Simulation summary

Q: What does DFT-r2SCAN give for Ba2NpVS6 (C2/m, monoclinic)?
A: The E_above_hull is 76 meV atom⁻¹, the cohesive energy is 4.93 eV/atom, the D(E_F) is 0.18 per eV per atom, the bare electronic specific heat coefficient γ is 4.3 mJ/(mol K²), the mass density is 5.15 g cm⁻³ and the formation energy E_f calculated with spin–orbit coupling (SOC) is -1.858 eV/atom.

Q: What does DFT-r2SCAN give for Sc2ZrSnB (P4/mmm, tetragonal)?
A: The E_above_hull is 76 meV atom⁻¹, the cohesive energy is 5.29 eV/atom, the D(E_F) is 0.42 per eV per atom, the bare electronic specific heat coefficient γ is 4.90 mJ/(mol K²), the mass density is 5.18 g cm⁻³ and the formation energy E_f calculated with spin–orbit coupling (SOC) is -0.648 eV/atom.

Task: estimate the PBEsol+DMFT result for Sr2Ni3 (Immm).
Answer: γ_el 10.375 mJ/(mol K²)

Q: What does PBEsol+DMFT give for Co7Ni2Cu (P3m1, trigonal)?
A: The γ_el is 131.2 mJ/(mol K²).

Task: estimate the r2SCAN+rVV10 result for Ca5As2 (P-1, triclinic).
Answer: E_above_hull 73 meV atom⁻¹, cohesive energy 3.39 eV/atom, D(E_F) 0.11 per eV per atom, bare electronic specific heat coefficient γ 1.89 mJ/(mol K²) and mass density 2.75 g cm⁻³

Q: What does PBEsol+DMFT give for CaRh3Sn2 (P6mm, hexagonal)?
A: The γ_el is 5.610 mJ/(mol K²).

Q: What does DFT-PBEsol give for hcp Sr (P63/mmc)?
A: The softest optical mode frequency at q = 0 (negative if unstable) is 41.60 cm⁻¹, the coefficient of linear expansion at 300 K averaged over the three principal axes is 21.86 10⁻⁶/K, the linear thermal expansion coefficient perpendicular to the c axis at 300 K is 21.63 10⁻⁶/K, the c-axis coefficient of thermal expansion (CTE) at 300 K is 22.32 10⁻⁶/K, the thermodynamic Grüneisen parameter γ_th at 300 K is 0.970 and the C_p at 300 K is 26.15 J/(mol K).
Experiment gives Sr (Fm-3m) a linear thermal expansion coefficient of 23 10⁻⁶/K, a Grüneisen parameter of 1 and a heat capacity of 25.1 J/(mol K) (298 K). Experiment gives Sr (fcc, Fm-3m) a linear thermal expansion coefficient of 22.45 10⁻⁶/K (283 K) and a linear thermal expansion coefficient of 22.5 10⁻⁶/K (293 K).

Task: estimate the PBEsol+DMFT result for Fe2TlSe3 (Cmcm, orthorhombic) (lattice fixed to that of Fe2TlS3).
Answer: γ_el 15.672 mJ/(mol K²)

Task: estimate the DFT-r2SCAN result for CaMn2As2 (P-3m1, trigonal).
Answer: vibrational entropy at 50 K 14.0 J/(mol K), vibrational entropy at 100 K 53.5 J/(mol K), vibrational entropy at 200 K 120.5 J/(mol K), vibrational entropy at 298 K 166.5 J/(mol K), vibrational entropy at 600 K 251.0 J/(mol K) and vibrational entropy at 1000 K 314.0 J/(mol K)

Task: estimate the DFT-r2SCAN result for Sr3Mg3Al8 (Immm, orthorhombic).
Answer: E_above_hull 12 meV atom⁻¹, cohesive energy 3.02 eV/atom, D(E_F) 0.28 per eV per atom, bare electronic specific heat coefficient γ 9.1 mJ/(mol K²) and mass density 2.78 g cm⁻³

Q: What does DFT-r2SCAN give for SrCa4Ag2 (P2_1/m, monoclinic)?
A: The E_above_hull is 41 meV atom⁻¹, the cohesive energy is 2.42 eV/atom, the D(E_F) is 0.83 per eV per atom, the bare electronic specific heat coefficient γ is 13.65 mJ/(mol K²) and the mass density is 3.19 g cm⁻³.

Q: What does PBEsol+DMFT give for epsilon-FeSi-type nickel monosilicide (NiSi)?
A: The γ_el is 1.442 mJ/(mol K²).
When NiSi (Pnma) is measured, the Sommerfeld coefficient is 1.73 mJ/(mol K²).

Task: estimate the PBEsol+DMFT result for Cr3Ru5 (Cmmm) (on the lattice of Cr3Ni5).
Answer: γ_el 22.984 mJ/(mol K²)

Task: estimate the r2SCAN+rVV10 result for Ba2CoIr (R3m, rhombohedral).
Answer: E_above_hull 106 meV atom⁻¹, cohesive energy 4.33 eV/atom, D(E_F) 0.48 per eV per atom, bare electronic specific heat coefficient γ 4.52 mJ/(mol K²), mass density 6.63 g cm⁻³ and formation energy E_f calculated with spin–orbit coupling (SOC) -0.061 eV/atom

Task: estimate the r2SCAN+U result for AgNiF6 (R-3, rhombohedral).
Answer: vibrational entropy at 50 K 13.6 J/(mol K), vibrational entropy at 100 K 51.2 J/(mol K), vibrational entropy at 200 K 128.8 J/(mol K), vibrational entropy at 298 K 190.4 J/(mol K), vibrational entropy at 600 K 317.6 J/(mol K) and vibrational entropy at 1000 K 416.8 J/(mol K)

Q: What does DFT-r2SCAN give for Ca2RuSn2 (C2/m, monoclinic)?
A: The E_above_hull is 83 meV atom⁻¹, the cohesive energy is 3.91 eV/atom, the D(E_F) is 0.66 per eV per atom, the bare electronic specific heat coefficient γ is 7.80 mJ/(mol K²), the mass density is 5.41 g cm⁻³ and the formation energy E_f calculated with spin–orbit coupling (SOC) is -0.518 eV/atom.

Q: What does r2SCAN+rVV10 give for Al2SbAs (P-4m2, tetragonal)?
A: The isochoric molar heat capacity at 50 K is 25.2 J/(mol K), the isochoric molar heat capacity at 100 K is 50.4 J/(mol K), the isochoric molar heat capacity at 200 K is 79.2 J/(mol K), the isochoric molar heat capacity at 298 K is 89.2 J/(mol K), the isochoric molar heat capacity at 600 K is 96.8 J/(mol K) and the isochoric molar heat capacity at 1000 K is 98.8 J/(mol K).

Task: estimate the DFT-r2SCAN result for Y2NiAlSi (Imm2).
Answer: E_above_hull 110 meV atom⁻¹, cohesive energy 4.88 eV/atom, D(E_F) 0.57 per eV per atom, bare electronic specific heat coefficient γ 6.75 mJ/(mol K²) and mass density 4.91 g cm⁻³

Q: What does DFT-r2SCAN give for forsterite (dimagnesium silicate) (Mg2SiO4) (Pnma, orthorhombic)?
A: The vibrational entropy at 50 K is 1.4 J/(mol K), the vibrational entropy at 100 K is 13.3 J/(mol K), the vibrational entropy at 200 K is 53.2 J/(mol K), the vibrational entropy at 298 K is 93.1 J/(mol K), the vibrational entropy at 600 K is 189.7 J/(mol K) and the vibrational entropy at 1000 K is 272.3 J/(mol K).
In the lab, it shows a standard entropy of 95.13 J/(mol K) (298.15 K, evaluated table of thermochemical data).

Q: What does r2SCAN+rVV10 give for BiSbAs (Cm)?
A: The cohesive energy is 2.82 eV/atom, the D(E_F) is 0.07 per eV per atom, the bare electronic specific heat coefficient γ is 0.48 mJ/(mol K²) and the mass density is 7.73 g cm⁻³.

Q: What does DFT-r2SCAN give for TlCuTeS3 (Cmcm, orthorhombic)?
A: The E_above_hull is 76 meV atom⁻¹, the cohesive energy is 3.02 eV/atom, the D(E_F) is 0.30 per eV per atom, the bare electronic specific heat coefficient γ is 4.26 mJ/(mol K²), the mass density is 5.99 g cm⁻³ and the formation energy E_f calculated with spin–orbit coupling (SOC) is -0.134 eV/atom.

Task: estimate the DFT-r2SCAN result for Li3MgRh2O6 (C2/m).
Answer: E_above_hull 0.0 meV atom⁻¹, cohesive energy 4.64 eV/atom, D(E_F) 0.36 per eV per atom, bare electronic specific heat coefficient γ 10.2 mJ/(mol K²) and mass density 5.25 g cm⁻³

Task: estimate the r2SCAN+rVV10 result for Ba2LaS3 (P-3m1, trigonal).
Answer: E_above_hull 29 meV atom⁻¹, cohesive energy 5.41 eV/atom, D(E_F) 0.29 per eV per atom, bare electronic specific heat coefficient γ 4.08 mJ/(mol K²) and mass density 4.77 g cm⁻³

Task: estimate the PBEsol+DMFT result for Ti15Ru (Pm-3m, cubic).
Answer: γ_el 82.90 mJ/(mol K²)